At the r2SCAN level, zircon-type YAsO4 (I41/amd) shows a V/N of 13 A^3/atom. In experiments on it, the volume is 12.40 Å³/atom (diffraction).
According to r2SCAN, Pd5CuZn2 (#55) has a Pd 4d electron count per atom (filled states) of 9.5, a band center ε_4d − EF of occupied Pd states of -2.54 eV, a Cu 3d electron count per atom (filled states) of 9.8, a band center ε_3d − EF of occupied Cu states of -2.05 eV, a Zn 3d electron count per atom (filled states) of 10 and a band center ε_3d − EF of occupied Zn states of -6.94 eV.
At the r2SCAN+rVV10 level, Cu2MnSiTe4 (#121) shows an average self-force constant of Cu of 72 N/m, an average self-force constant of Mn of 88 N/m, an average self-force constant of Si of 171 N/m and an average self-force constant of Te of 131 N/m.
At the r2SCAN level, Sc2HfZn6 (#191) shows a bare plasma frequency ωpl of 4.71 eV, an rms electron group velocity at EF of 5.14 ×10⁵ m/s, a ρ·λ of 12.2 ×10⁻¹⁶ Ω m², a minimum plasma frequency of 3.88 eV, a maximum plasma energy ħω_p of 6.05 eV and a resistivity × MFP along the best axis of 7.70 ×10⁻¹⁶ Ω m².
At the r2SCAN with HSE06 band edges level, Mg incorporated on the Sc sublattice (MgSc) in half-Heusler ScAuSn (#216) (in the growth that favours it most) shows an energy of formation for net charge 0 with the electron chemical potential at the VBM of 0.20 eV and an energy of formation for net charge -1 with the electron chemical potential at the VBM of 0.22 eV.
At the r2SCAN level, Sr2HgOsO6 (#146) shows a V/N of 16 A^3/atom.
According to r2SCAN, the (1-10) surface of LaBN2 (#2) has a surface ionization energy of 3.8 eV.
According to r2SCAN+rVV10, Rb2BiInTe4 (#121) has a calculated bandgap energy of 0.8 eV.